First-principles data

formula, symmetry, theory, volume [Å³/atom], experiment
GeSe, P2_1/m, optB86b-vdW, 23.5, GeSe (Pnma): volume = 22.57 Å³/atom (diffraction)